Simulation summary

When Ba2HoInSe5 (barium holmium indium selenide) in Cmc21 is calculated with r2SCAN and r2SCAN+rVV10, the frequency of the highest polar LO mode is 251 cm-1.

When Sr3FeSbO7 in I4mm is calculated with r2SCAN+U, the formation energy per atom is -2.54 eV per atom.

We ran r²SCAN on Nb3SnC2 (niobium tin carbide) in P63/mmc and found that its formation energy per atom is -0.53 eV per atom.

We ran r2SCAN+rVV10 on MnGa2TeSe3 in P1 and found that its energy offset ΔE to the next same-spin valence band is 0.11 eV.

When Na3LiH12Si8O24 in P1 is calculated with GGA-PBEsol (remark: doubtful: the cell isn't fully relaxed), the formation energy per atom is -2.11 eV per atom.

We ran r²SCAN on Cu2HgSiSeS3 in Cm and found that its mean optical dielectric constant is 8.92.

When ScLiSSe in R3m is calculated with r²SCAN, the volume per atom is 21.3 A^3/atom.

We ran GGA-PBEsol on CuNbO3 (copper niobium oxide) in C2/m (+3% (100) biaxial strain) and found that its theoretical minimum vertical band gap is 1.132 eV. Measurements on unstrained CuNbO3 (C2/m) find a smallest direct gap of 2.09 eV (powder, diffuse reflectance).

We ran r²SCAN on Ag6AuZn5 in Immm and found that its avg. Im ε_inter for λ from 800 to 2500 nm is 19.

We ran r²SCAN on Rh2Si (rhodium silicide) in Pnma and found that its formation energy per atom is -0.75 eV per atom.

We ran r²SCAN on Y2ThSi4 (yttrium thorium silicide) in Immm and found that its electric field gradient Vzz at Y is 0.23 ×10²¹ V/m², its (Vxx − Vyy)/Vzz at the Y site is 0.60, its electric field gradient Vzz at Th is 9.72 ×10²¹ V/m², its (Vxx − Vyy)/Vzz at the Th site is 0.95, its magnitude of CQ(Th) is 731 MHz and its max. NQR freq. (Th) is 195 MHz.

When Y6SiSe3S2 in C2/m is calculated with r²SCAN (remark: metallic, and in good metals electrons carry most of the heat), the B/G is 1.61, the speed of longitudinal sound waves is 5.42 km/s, the transverse wave speed cT is 3.16 km/s, the average sound velocity is 3.51 km/s, the Debye temperature is 365 K and the κL,min is 0.80 W/m·K.

We ran HSE on Fe on Ga's site in wurtzite GaN in P63mc and found that its transition level ε(+1/0) measured from the VBM is 0.05 eV, its transition level ε(+1/0) measured down from the CBM is 3.15 eV, its transition level ε(0/-1) measured from the VBM is 2.72 eV and its transition level ε(0/-1) measured down from the CBM is 0.47 eV. Experiment gives GaN (P63mc) a defect level below the conduction band of 0.5 eV (for Fe, acceptor-like trap, approximate).

When Y3AlO6 in Cmc21 is calculated with r2SCANh, the net magnetization is 0.00 Bohr magnetons per atom.

When Tl3Zn2VF9 (thallium zinc vanadium fluoride) in P-3m1 is calculated with r2SCAN+U, the 3d-projected electron count per V site in the occupied bands is 3.4, the occupied V 3d band center relative to the valence band maximum is -0.63 eV, the 2p-projected electron count per F site in the occupied bands is 5.7 and the occupied F 2p band center relative to the valence band maximum is -5.80 eV.

We ran r²SCAN on DyAlO3 in Pnma and found that its shortest Al–O distance is 1.90 Å and its shortest Dy–O distance is 2.25 Å.

When CaRhFeAsP in Imm2 is calculated with PET-OMat-S (machine-learned potential), the volume per atom is 16.6 A^3/atom.

We ran r2SCAN+rVV10 on I4/mmm MoSi2(101) on P-3m1 CaMg2Bi2(0001) (remark: this method failed a lab check: work of separation) and found that its work of interfacial separation is 1.54 J/m^2.

We ran r²SCAN on ScMg5Ag4 intermetallic in P4/mmm and found that its reflectance dip wavelength is 570 nm and its minimum reflectance of the dip is 68 %.

We ran r²SCAN on Pt3Zn intermetallic in C2/m and found that its intensity reflection coefficient at 450 nm is 59 %, its intensity reflection coefficient at 550 nm is 63 %, its intensity reflection coefficient at 633 nm is 67 % and its intensity reflection coefficient at 650 nm is 67 %.

We ran PET-MAD-S 1.6 (machine-learned potential) on Ba6Sr2MgCa3 intermetallic in Imm2 (uniaxial strain ε = +1.5% along [100]) (remark: without LO-TO splitting) and found that its maximum zone-center phonon frequency (no LO-TO splitting) is 125 cm-1.

When FrPtH2 (francium platinum hydride) in Cmcm is calculated with r²SCAN, the softest optical mode frequency at q = 0 (negative if unstable) is 14.82 cm-1.

We ran r²SCAN on Rb3LaSb2O8 in P-3m1 and found that its magnitude of CQ(Sb) is 170 MHz and its max. NQR freq. (Sb) is 51.1 MHz.

We ran r2SCAN+rVV10 on KYGe2Br8 in P-1 and found that its shortest Ge–Br distance is 2.46 Å, its shortest Y–Br distance is 2.76 Å and its shortest K–Br distance is 3.15 Å.

When K2Zn2Be3F12 in P213 is calculated with r²SCAN, the E_hull is 10 meV/atom, the E_coh is 4.55 eV per atom and the density ρ is 3.16 g/cm3.

We ran r2SCAN+D3(BJ) on a 2D form of MgMn2O8 (magnesium manganese oxide) in P-3m1 (2-layer stack) and found that its cleavage energy Ecl is 0.33 J/m^2.

When Ni(VO)2(PO4)2 in P21/c is calculated with r2SCAN+U, the mean onsite force constant of the nickel atoms is 205 N/m, the mean onsite force constant of the vanadium atoms is 492 N/m, the mean onsite force constant of the phosphorus atoms is 977 N/m and the mean onsite force constant of the oxygen atoms is 338 N/m.

When Ba3SnP3 (barium tin phosphide) in P21/c is calculated with r2SCAN+SOC (remark: The undoped crystal's own electrons and holes change the coefficient by 10 μV/K or more up to 10¹⁸ per cm³ at 900 K, and the second set's often at heavier doping and lower temperature too. Those values hang on the gap, and on giving electrons and holes the same relaxation time. r2SCAN usually makes a gap too narrow. HSE06 gives these bands a gap of 1.37 eV), the S (undoped, highest-σ direction, 600 K) is 374 μV K⁻¹, the S (undoped, highest-σ direction, 900 K) is 310 μV K⁻¹, the S (undoped, second-best conducting axis, 600 K) is 416 μV K⁻¹, the S (undoped, second-best conducting axis, 900 K) is 320 μV K⁻¹, the intrinsic thermopower along the third most conductive direction at 600 K is -355 μV K⁻¹ and the intrinsic thermopower along the third most conductive direction at 900 K is -315 μV K⁻¹.

When Y5Sc3S8 (yttrium scandium sulfide) in R-3m is calculated with r²SCAN, the (ρλ)_max (worst transport axis) is 11.0 ×10⁻¹⁶ Ω m².

When Al on Hf's site in Cu2HfTe2S in C2/m (in the growth that favours it most) is calculated with r2SCAN with HSE06 band edges, the formation energy (charge 0, Fermi level at VBM) is 0.90 eV and the formation energy (charge -1, Fermi level at VBM) is 0.92 eV.

When RbAlC2O6 in R-3 is calculated with PET-OMat-S (machine-learned potential) (remark: without LO-TO splitting), the maximum zone-center phonon frequency (no LO-TO splitting) is 1408 cm-1.

We ran HSE on Na3EuBi2S6 (sodium europium bismuth sulfide) in C2/m and found that its volume per atom is 23.8 A^3/atom.